DFT results

* AgCu<sub>7</sub> (space group P4/mmm): HSE (remark: without LO-TO splitting) highest-frequency Γ mode without LO–TO splitting 229 cm^-1
* AlNi<sub>4</sub>Sb (space group F-43m): PET-OMat-S (machine-learned potential) (remark: without LO-TO splitting) highest-frequency Γ mode without LO–TO splitting 370 cm^-1
* B<sub>6</sub>MgY<sub>2</sub> (space group P6/mmm): GGA-PBEsol (remark: without LO-TO splitting) highest-frequency Γ mode without LO–TO splitting 661 cm^-1
* PSbSiZn (space group Cc), -0.75% biaxial strain in the (001) plane: r²SCAN (remark: without LO-TO splitting) highest-frequency Γ mode without LO–TO splitting 461 cm^-1
* AuHfPt<sub>2</sub> (space group I4/mmm), +1% biaxial strain in the (001) plane, other dimensions held: PET-MAD-S 1.6 (machine-learned potential) (remark: without LO-TO splitting) highest-frequency Γ mode without LO–TO splitting 138 cm^-1
* CuPd<sub>2</sub>Ta (space group I4/mmm): HISS (remark: without LO-TO splitting) highest-frequency Γ mode without LO–TO splitting 229 cm^-1
* ordered ZrSiTe<sub>0.5</sub>Se<sub>0.5</sub> (space group P4mm), +2% biaxial strain in the (110) plane: GGA-PBEsol (remark: without LO-TO splitting) highest-frequency Γ mode without LO–TO splitting 330 cm^-1
* C<sub>4</sub>Si<sub>3</sub>Ti (space group P3m1), +2.4% uniaxial strain along [0001]: r²SCAN (remark: without LO-TO splitting) highest-frequency Γ mode without LO–TO splitting 839 cm^-1
* CuRh<sub>2</sub>Ti<sub>3</sub> (space group P4/mmm): HSE (remark: without LO-TO splitting) highest-frequency Γ mode without LO–TO splitting 265 cm^-1
* AlMg<sub>2</sub>Zn<sub>3</sub> (space group R-3m): PET-MAD-S 1.6 (machine-learned potential) (remark: without LO-TO splitting) highest-frequency Γ mode without LO–TO splitting 359 cm^-1
* Co<sub>2</sub>CuF<sub>6</sub> (space group P4<sub>2</sub>/mnm): r²SCAN+U (remark: has imaginary modes; without LO-TO splitting) highest-frequency Γ mode without LO–TO splitting 524 cm^-1
* BaCuS<sub>3</sub>Y (space group Cmcm), +1.12% shear strain between [001] and [010]: GGA-PBEsol (remark: without LO-TO splitting) highest-frequency Γ mode without LO–TO splitting 320 cm^-1
* Ni<sub>2</sub>PdPt (space group P4/mmm): r²SCAN (remark: without LO-TO splitting) highest-frequency Γ mode without LO–TO splitting 233 cm^-1
* ordered Ga<sub>0.6</sub>Al<sub>0.4</sub>P<sub>0.4</sub>Sb<sub>0.6</sub> (space group R3m): r²SCAN (remark: without LO-TO splitting) highest-frequency Γ mode without LO–TO splitting 424 cm^-1
* TiSe<sub>2</sub> (titanium(IV) selenide) (space group P6<sub>3</sub>mc): r²SCAN+rVV10 (remark: without LO-TO splitting) highest-frequency Γ mode without LO–TO splitting 317 cm^-1
* CdY2Ag (space group P4/mmm): MACE-MPA-0 (machine-learned potential) (remark: without LO-TO splitting) highest-frequency Γ mode without LO–TO splitting 121 cm^-1
* LiRuSiTa (space group F-43m): GGA-PBEsol (remark: without LO-TO splitting) highest-frequency Γ mode without LO–TO splitting 473 cm^-1
* ZnSe (zinc monoselenide): r²SCAN (remark: without LO-TO splitting) highest-frequency Γ mode without LO–TO splitting 204 cm^-1; vs lab value: highest zone-centre phonon 205 cm⁻¹ (zinc blende, powder, 300 K, Raman scattering)
* skutterudite rhodium triphosphide: r²SCAN (remark: without LO-TO splitting) highest-frequency Γ mode without LO–TO splitting 477 cm^-1
* ordered Mg<sub>0.5</sub>Zn<sub>0.5</sub>PbBr<sub>4</sub> (space group C2/m): PET-MAD-S 1.6+D3(BJ) (machine-learned potential) (remark: without LO-TO splitting) highest-frequency Γ mode without LO–TO splitting 228 cm^-1
* D03 Co<sub>3</sub>Fe: r²SCAN (remark: without LO-TO splitting) highest-frequency Γ mode without LO–TO splitting 259 cm^-1
* Mg3RhAl3Si2 (space group P-62m): GGA-PBEsol (remark: without LO-TO splitting) highest-frequency Γ mode without LO–TO splitting 332 cm^-1
* ordered W<sub>0.5</sub>Mo<sub>0.5</sub>Ru (space group Pmmm): PET-OMAD-S (machine-learned potential) (remark: without LO-TO splitting) highest-frequency Γ mode without LO–TO splitting 220 cm^-1
* ZnInPSe (space group R3m): MACE-MPA-0+D3(BJ) (machine-learned potential) (remark: without LO-TO splitting) highest-frequency Γ mode without LO–TO splitting 331 cm^-1